Sodium has an electron affinity of 0.55 eV.

The electron affinity of magnesium is not positive, as its atom forms no stable anion.

Tables give the electron affinity of aluminum as 0.43 eV.

The electron affinity of silicon is 1.39 eV.

The electron affinity of phosphorus is 0.75 eV.

The element sulfur has an electron affinity of 2.08 eV.